Experimental results

- Ti (P6/mmm, 3 atoms per cell, 300 K, X-ray diffraction): conventional cell volume (lab-measured) 52.3 Å³, or 17.43 Å³ per atom
- K2OsBr6 (K2PtCl6 type, Fm-3m, 36 atoms per cell): conventional cell volume (lab-measured) 1093 Å³, or 30.35 Å³ per atom